Formula, Symmetry, Theory, Result, measured
Ca2Sb, P4/nmm, HSE, maximum absolute local magnetic moment on Ca (atomic-sphere integration) 0.23 Bohr magnetons, -
Sr2ZnSbO6, R-3, HSE, maximum absolute local magnetic moment on O (atomic-sphere integration) 0.16 Bohr magnetons, -
NiWO4, P21/c, HSE, maximum absolute local magnetic moment on Ni (atomic-sphere integration) 1.71 Bohr magnetons, "NiWO4 (P2/c): ordered moment = 2.25 μB (single crystal, for Ni, single-crystal neutron diffraction)"
Ba3U2O4N3, Immm, HSE, maximum absolute local magnetic moment on U (atomic-sphere integration) 0.88 Bohr magnetons, -
LiNiCo2F8, Cmmm, HSE, maximum absolute local magnetic moment on Co (atomic-sphere integration) 2.94 Bohr magnetons; maximum absolute local magnetic moment on Ni (atomic-sphere integration) 1.75 Bohr magnetons; maximum absolute local magnetic moment on F (atomic-sphere integration) 0.13 Bohr magnetons, -
La2MgCrO6, C2/m, HSE, maximum absolute local magnetic moment on Cr (atomic-sphere integration) 1.66 Bohr magnetons, -
MgScTiS4, Imma, HSE, maximum absolute local magnetic moment on Ti (atomic-sphere integration) 0.82 Bohr magnetons, -